{"formula": "HfAlB4", "sg": "P6/mmm", "xc": "DFT-r2SCAN", "formation energy [eV per atom]": -0.48}
{"formula": "NdMnNiGe2", "sg": "I-4m2", "xc": "DFT-r2SCAN", "remark": "4f moments left out", "magnetic moment [μB per atom]": 0.83}
{"formula": "Lu2PS", "sg": "R-3m", "xc": "DFT-r2SCAN", "phonon-limited resistivity at 300 K [μΩ cm]": 13.9}
{"formula": "Cs2AuIF8", "sg": "Immm", "xc": "DFT-r2SCAN", "volume [Å³ per atom]": 19.6}
{"formula": "BeAl2C2", "sg": "P-3m1", "xc": "PET-OMat-S (machine-learned potential)", "remark": "doubtful: the cell is unstable against strain in DFT", "elastic constant C11 [GPa]": 316.0, "elastic constant C12 [GPa]": 160.1, "elastic constant C13 [GPa]": 77.70, "elastic constant C33 [GPa]": 202.7, "elastic constant C44 [GPa]": 40.86}
{"formula": "K2LiNbO4", "sg": "Cmc21", "xc": "DFT-r2SCAN", "density [g/cm³]": 2.94, "energy above competing phases [meV/atom]": 34, "cohesive energy [eV/atom]": 5.07}
{"formula": "In3Hf2NCl2", "sg": "P-3m1", "xc": "r2SCAN+rVV10", "density [g/cm³]": 7.47, "energy above competing phases [meV/atom]": 131, "cohesive energy [eV/atom]": 4.71, "states at Fermi level [per eV per atom]": 0.34}
{"formula": "CoTa2O6", "sg": "Pbca", "xc": "a learned potential, on a structure that the potential relaxed and DFT didn't", "volume by a learned potential, on a structure that it relaxed and DFT didn't [Å³ per atom]": 11.74, "formation energy by a learned potential, on a structure that it relaxed and DFT didn't [eV per atom]": -2.714, "energy above rivals by a learned potential, on a structure that it relaxed and DFT didn't [meV per atom]": 22, "lab value": "CoTa2O6 (P42/mnm): volume 11.43 Å³/atom (diffraction)"}
{"formula": "Bi4CdSe7", "sg": "P-3m1", "xc": "DFT-HSE06", "calculated least direct gap [eV]": 0.70}
{"formula": "Pb2TiSnO6", "sg": "Pmm2", "xc": "GW (G0W0 from PBE)", "calculated smallest direct gap [eV]": 3.715}
{"formula": "Li2AlZn", "sg": "Pmma", "case": "2 + 2 superlattice", "xc": "DFT-PBEsol", "phonon-limited resistivity at 300 K [μΩ cm]": 7.3}
{"formula": "inverse perovskite Yb3SnO(1 0 0) surface", "xc": "r2SCAN+rVV10", "surface energy [J/m²]": 1.28}
{"formula": "InZrS3Cl", "sg": "P21/m", "xc": "DFT-HSE06", "calculated band gap [eV]": 2.06}
{"formula": "Rb2SbCl2F3", "sg": "Cmc21", "xc": "DFT-r2SCAN", "density [g/cm³]": 3.52, "energy above competing phases [meV/atom]": 5, "cohesive energy [eV/atom]": 3.54}
{"formula": "Lu3Ir", "sg": "Pnma", "xc": "DFT-r2SCAN", "magnetic moment [μB per atom]": 0.00}
{"formula": "In3BP4", "sg": "P-43m", "xc": "PET-OMAD-S (machine-learned potential)", "shear modulus (Hill average) [GPa]": 39.46, "Young's modulus (Hill average) [GPa]": 101.7, "highest zone-centre vibration of the computed cell [cm⁻¹]": 543.3, "energy of mixing from InP and BP in the F-43m structure [meV/atom]": 184.4, "Poisson's ratio (Hill average)": 0.289, "Vickers hardness (empirical estimate) [GPa]": 5.958}
{"formula": "D022 titanium trialuminide", "case": "at 1.5 GPa", "xc": "DFT-PBEsol", "density of states within about 0.2 eV of the Fermi level [states/eV per atom]": 0.426, "mean Fermi velocity [10⁵ m/s]": 4.661, "shear modulus (Hill average) [GPa]": 95.32, "Young's modulus (Hill average) [GPa]": 225.1, "elastic constant C11 [GPa]": 209.9, "elastic constant C12 [GPa]": 95.74, "lab value": "TiAl3 (tI8, I4/mmm) at ambient pressure: shear modulus 93 GPa (polycrystal, average of single-crystal constants); TiAl3 (tetragonal, I4/mmm) at ambient pressure: C11 217.7 GPa (single crystal), C12 57.7 GPa (single crystal); TiAl3 (I4/mmm) at ambient pressure: Young's modulus 220 GPa (nanoindentation)"}
{"formula": "Ta2WS6", "sg": "Cm", "case": "sheet, 2 layers", "xc": "PBE+D3(BJ)", "cleavage energy [J/m²]": 0.58}
{"formula": "Zr5CdBi3", "sg": "P63/mcm", "xc": "a learned potential, quasi-harmonic to first order, on a structure that the potential relaxed and DFT didn't", "thermal expansion along c at 300 K by a learned potential [10⁻⁶/K]": 9.5}
{"formula": "Sr3Sc4O9", "sg": "R3", "xc": "DFT-PBE", "magnetic moment [μB per atom]": 0.00}
{"formula": "TlSbS2 (thallium antimony sulfide)", "sg": "C2/c", "xc": "DFT-r2SCAN", "hole mass in the heaviest direction [mₑ]": 1.22, "density-of-states mass of the holes [mₑ]": 1.02, "holes' distance to the next band at their edge [eV]": 0.19, "holes' least distance to the next band, among the states near their edge [eV]": 0.00}
{"formula": "TlAg3S2", "sg": "R-3m", "xc": "DFT-HSE06", "volume [Å³ per atom]": 30.9, "lab value": "TlAg3S2 (Pbcn): volume 21.01 Å³/atom (diffraction)"}
{"formula": "RbSnIO6", "sg": "P312", "xc": "the Bethe-Salpeter equation for an X-ray absorption spectrum (on r2SCAN's bands)", "cross-section at the first peak of the O K edge by the Bethe-Salpeter equation [Mb]": 2.134}
{"formula": "Ce3Ga", "sg": "Pm-3m", "xc": "DFT-PBE", "magnetic moment [μB per atom]": 0.67}